First-principles data

r2SCAN with spin–orbit coupling gives chalcopyrite AgInTe2 (remark: The undoped crystal's own electrons and holes change the coefficient by 10 μV/K or more up to 10¹⁸ per cm³ at 600 K and up to 10¹⁹ at 900 K, and the second set's often at heavier doping and lower temperature too. Those values, of which some even have their sign reversed, hang on the gap, and on giving electrons and holes the same relaxation time. r2SCAN usually makes a gap too narrow. HSE06 gives these bands a gap of 0.79 eV) a Seebeck coefficient at zero doping and 300 K with 1/τ(E) ∝ DOS(E) of -679 uV/K, a Seebeck coefficient at zero doping and 600 K with 1/τ(E) ∝ DOS(E) of -334 uV/K and a Seebeck coefficient at zero doping and 900 K with 1/τ(E) ∝ DOS(E) of -220 uV/K. HSE06 gives MgSb2O4 [P42/mbc] a lattice thermal conductivity along the a axis at room temperature from the Boltzmann transport equation with HSE06 of 3.10 W/mK, a b-axis lattice thermal conductivity at room temperature (HSE06, phonon BTE) of 3.10 W/mK, a κ_L,c (300 K, BTE, HSE06) of 5.84 W/mK, a phonon mean free path at 50% cumulative lattice thermal conductivity at room temperature (BTE, HSE06) of 26.5 nm, an average lattice thermal conductivity without isotope scattering at room temperature from the Boltzmann transport equation using HSE06 of 4.07 W/mK and a τ_4ph⁻¹/τ_tot⁻¹ for heat-carrying phonons at room temperature (HSE06, Boltzmann equation) of 15.4 %. r2SCAN predicts that VW7 [R-3m] has a V/N of 15.6 Å^3/atom. HSE06 gives Cd2Si3Se7S [No. 8] a theoretical bandgap energy of 2.67 eV. HSE06 gives FrPaAs2 [No. 166] a theoretical min. direct gap of 1.87 eV, a bandgap calculated with spin–orbit coupling (SOC) of 1.77 eV and a theoretical minimum direct band gap with spin-orbit coupling of 1.85 eV. Experiment gives CaTaO2N (orthorhombic perovskite, Pnma) a band gap of 2.47 eV (powder, UV-vis diffuse reflectance). G0W0 and the Bethe-Salpeter equation, for the lowest exciton, which may be dark or indirect gives CaTaO2N [No. 26] (on the r2SCAN structure) (remark: estimated for the indirect exciton, with the direct one at 2.74 eV) a theoretical optical band gap energy of 2.68 eV. r2SCAN gives K2CdPdF6 [No. 225] a mean net atomic charge of K from Bader analysis of 0.91 e, a mean net atomic charge of Cd from Bader analysis of 1.50 e, a mean net atomic charge of Pd from Bader analysis of 1.30 e and a mean net atomic charge of F from Bader analysis of -0.77 e. r2SCAN+rVV10 predicts that cubic HoTl(100) deposited on tetragonal PdSe(001) has a shortest distance across the interface of 2.57 Å and an interface dipole barrier of -1.59 eV. r2SCAN predicts that Si7C7H9 [No. 8] has a calculated density of 1.94 g/cc, an E_hull (compound itself excluded from the hull) of 49 meV/atom and a cohesive energy of the solid of 4.85 eV/atom. r2SCAN predicts that Y2ScPt7P3 [No. 119] has a ⟨V_Bader⟩(Y) of 14.3 Å3, a ⟨V_Bader⟩(Sc) of 9.4 Å3, a ⟨V_Bader⟩(Pt) of 20.1 Å3 and a ⟨V_Bader⟩(P) of 14.4 Å3. r2SCAN predicts that In16Sn16O55Se [P-43m] has a V/N of 12.4 Å^3/atom. r2SCAN+rVV10 gives Pbam Bi2Al4O9(001) on P4mm BaTiO3(100), fit 4 an interface separation energy of 0.974 J m-2, a shortest distance across the interface of 1.99 Å and an interface dipole barrier of -0.840 eV. r2SCAN+U+rVV10 gives In2CrF5 [No. 12] a convex hull distance ΔE_hull of 48 meV/atom and a calculated density of 4.72 g/cc. r2SCAN+rVV10 gives Ba2PtSb2 [No. 12] a density of electronic states at ε_F of 0.38 per eV per atom. r2SCAN predicts that Hf2Pd2Cu2InGa [No. 115] has a mean net atomic charge of Hf from Bader analysis of 1.64 e, a mean net atomic charge of Pd from Bader analysis of -1.20 e, a mean net atomic charge of Cu from Bader analysis of -0.51 e, a mean net atomic charge of In from Bader analysis of 0.08 e and a mean net atomic charge of Ga from Bader analysis of 0.06 e. r2SCAN+U+rVV10 gives CsCo4Cl8 [No. 143] a total magnetic moment per atom of 0.38 μB/atom. r2SCAN+rVV10 predicts that BSeF [No. 6] has an electron effective mass along b of 0.17 m₀, a conduction-band effective mass at 15° from the a axis of 1.8 m₀ and an electron effective mass along a direction 15° from the reciprocal axis c* of 3.1 m₀. r2SCAN gives Pt2Cu3Ga [No. 25] a heat of formation of -0.26 eV/atom. r2SCAN gives Hf2S [P63/mmc] a density of electronic states at ε_F of 0.37 per eV per atom. r2SCAN predicts that La5NiAg4 [P4/mmm] has a CIE L* of 77, an a* of -5, a CIE 1976 b* coordinate of 8 and a C*_ab of 9. AM05 predicts that SrRhGa [P4/nmm] (+1.5% biaxial strain in the (001) plane) has a V/N of 23.8 Å^3/atom. r2SCAN predicts that Cu2AlGaO4 [No. 164] (1 + 1 superlattice) has a heat of formation of -1.89 eV/atom. r2SCAN+rVV10 gives Cmce Bi2TeO6(110) on P-4m2 Si3Ge(210) [diamond structure (310)] an interface separation energy of 3.84 J m-2, a shortest distance across the interface of 1.61 Å and an interface dipole barrier of 0.174 eV. r2SCAN shifted to the HSE06 gap predicts that HgBeSe2 [Pna21] has a theoretical absorption onset relative to the band gap of 0.07 eV, a direct absorption edge (α = 10 μm⁻¹) of 3.03 eV, an α_direct at λ = 589 nm of 2.3 per μm and a photovoltaic efficiency limit of a 0.5 μm film from direct optical transitions of 22.1 %.